Simulation summary

Formula, Symmetry, System, Functional, Result, measured
sillenite Bi₁₂SiO₂₀, -, -, HSE06+D3, calculated band gap 3.62 eV, "band gap 3.25 eV (single crystal, spectroscopic ellipsometry)"
orthorhombic NbV₂Ge₆, "C222, #21", -1.5% biaxial strain in the (010) plane, SevenNet-0 (machine-learned potential), volume 15.4 Å³ per atom, -